Computed values

crystal	symmetry	case	functional	remark	result	observed
CaMg2Au4Al	R-3m, rhombohedral	-	r2SCAN meta-GGA	-	spectral reflectance R(λ) at 450 nm 71 %; spectral reflectance R(λ) at 550 nm 66 %; spectral reflectance R(λ) at 633 nm 69 %; spectral reflectance R(λ) at 650 nm 70 %	-
KCoO2	I-42d	-	r²SCAN+U shifted to the HSE06 gap	-	long-wavelength index of refraction 1.99; high-frequency dielectric constant 3.97; refractive index n (λ = 589 nm) 2.12; long-wavelength birefringence 0.086; birefringence at 589 nm 0.073; V_d 8.0	-
silver thiophosphate	I-42m, tetragonal	-3% biaxial strain parallel to (001)	HSE12s	-	computed lowest direct bandgap 2.715 eV	unstrained Ag3PS4 (Pmn21): band gap 2.43 eV (powder, diffuse reflectance)
Y2Zr4Al3C3	C2/c, monoclinic	-	r2SCAN meta-GGA	-	ω_p 2.63 eV; root-mean-square Fermi velocity 3.72 ×10⁵ m/s; product of electrical resistivity ρ and carrier mean free path λ 27.2 ×10⁻¹⁶ Ω m²; minimum unscreened plasma frequency 1.54 eV; largest principal value of ω_p 3.12 eV; ρλ product along the best axis 19.7 ×10⁻¹⁶ Ω m²	-
InGa2Se4	P-42m, tetragonal	-	r²SCAN+rVV10	-	ω_p 3.33 eV; root-mean-square Fermi velocity 5.95 ×10⁵ m/s; product of electrical resistivity ρ and carrier mean free path λ 26.7 ×10⁻¹⁶ Ω m²; minimum unscreened plasma frequency 3.32 eV; largest principal value of ω_p 3.34 eV; ρλ product along the best axis 26.5 ×10⁻¹⁶ Ω m²	-
Mg2NiPdGa4	Amm2	-	r2SCAN meta-GGA	-	volume-normalized absorption cross section of a small nanosphere in water (400–700 nm) 15 μm²/μm³; volume-normalized absorption cross section of a small nanosphere in water (700–1350 nm) 4.2 μm²/μm³	-
europium(II) fluoride	Fm-3m, cubic	-	B3LYP	-	spin magnetic moment μ_S on the europium atom 6.81 μ_B	-
Na2LiCdF6	P2_1/c, monoclinic	-	r2SCAN meta-GGA	-	net spin moment 0.1 Bohr magnetons per atom	-
CaGeN2 (001)/NaCl (100) interface	-	-	r²SCAN+rVV10	-	work of separation (WoS) 0.66 J/m²; closest atomic contact across the interface 2.35 Å; interface dipole 0.50 eV	-
(20-1)-oriented Sc5W2C7 surface	C2/m, monoclinic	-	r²SCAN+rVV10	-	surface formation energy 1.8 J/m²	-
ordered Ga0.2Al0.8Sb	Imm2, orthorhombic	antimony-on-gallium antisite	r²SCAN+rVV10 with HSE06 band edges	-	number of unpaired electrons in the +2 charge state 0.00; number of unpaired electrons in the +1 charge state 1; number of unpaired electrons in the 0 charge state 0.00; number of unpaired electrons in the -2 charge state 0.00	-
Hg2MnF6	C2/c, monoclinic	-	r²SCAN+U+rVV10	-	formation enthalpy -2.1 eV atom⁻¹	-
(001)-oriented KNa2P3O9 surface	P-1, triclinic	O termination above 2 O, from the bulk band edges	HSE06 hybrid DFT	-	surface ionization potential (IP) 7.9 eV	-
Fe4CoIr	C2/m, monoclinic	-	r2SCAN meta-GGA	-	magnetization 2.27 T; P(E_F) -42 %	-
boron nitride	F-43m, cubic	temperature: 300, grain: 20	Boltzmann equation in r²SCAN+rVV10	-	average κ_L at 300 K (BTE, r2SCAN) 867.82 W/mK; lowest directional κ_L at 300 K (r2SCAN, phonon BTE) 867.82 W/mK; r2SCAN Boltzmann-transport lattice thermal conductivity anisotropy (highest/lowest direction) at 300 K 1.00; mean ratio of phonon line width to phonon frequency at 300 K (DFT-BTE, r2SCAN) 0.00 %; relative coherence contribution to the lattice thermal conductivity at 300 K (BTE, r2SCAN) 0.00 %; r²SCAN+rVV10 κ_l,avg at T = 300 K and grain size d = 20 nm 68.7 W/mK	thermal conductivity 6 W/(cm K) (cubic, 300 K)
ZrCu	Cm	-	r2SCAN meta-GGA	the magnetic order is undecided	maximum local magnetic moment 0.06 μ_B; magnetization 0.03 T; absolute spin polarisation at the Fermi level 11 %	-
Ag1.267Cu0.733ZnSnS4	I-42m, tetragonal	random substitutional alloy	r2SCAN meta-GGA	-	average volume per atom 22 Å^3/atom	-
(101)-oriented ordered Ta2Ge0.5Si0.5 surface	P4/mcc, tetragonal	5.9 Å thick layer	r²SCAN+SOC	-	vacuum work function 3.9 eV	-
Li2AuCuTe2	P-6m2, hexagonal	-	vdW-DF	doubtful: it includes the strain energy of another functional's geometry	formation enthalpy -0.3 eV atom⁻¹	-
MgFeRhO4	P4_122, tetragonal	-	r²SCAN+U	-	√⟨u²⟩ per Cartesian component for Mg at 298 K 0.073 Å; √⟨u²⟩ per Cartesian component for Fe at 298 K 0.071 Å; √⟨u²⟩ per Cartesian component for Rh at 298 K 0.056 Å; √⟨u²⟩ per Cartesian component for O at 298 K 0.072 Å	-
BaMgSn	P63/mmc	-	r²SCAN shifted to the HSE06 gap	-	long-wavelength index of refraction 4.29; high-frequency dielectric constant 18.4; refractive index n (λ = 589 nm) 2.74; long-wavelength birefringence 0.184; birefringence at 589 nm 0.948; photon energy at which the direct absorption coefficient reaches 1 μm⁻¹ 0.57 eV	-
Cs2KSb	P6_3/mmc, hexagonal	-	r²SCAN+rVV10	-	per-atom electron population of the occupied Sb(5p) states 4.8; Sb 5p-band center vs. VBM (occupied states) -0.37 eV	-
Rh3Zn4	R-3	-	r2SCAN meta-GGA	-	modulus of rigidity (G) 67 GPa; modulus of elasticity in tension 179 GPa	-
FeGa	R-3m	at 300 K	r2SCAN meta-GGA	metallic, and in good metals electrons carry most of the heat; the lattice part leaves out scattering by electrons, so may be too high	phonon thermal conductivity along the a axis 2.3 W/mK; κ_L,b 2.3 W/mK; κ_L along c 3.0 W/mK	-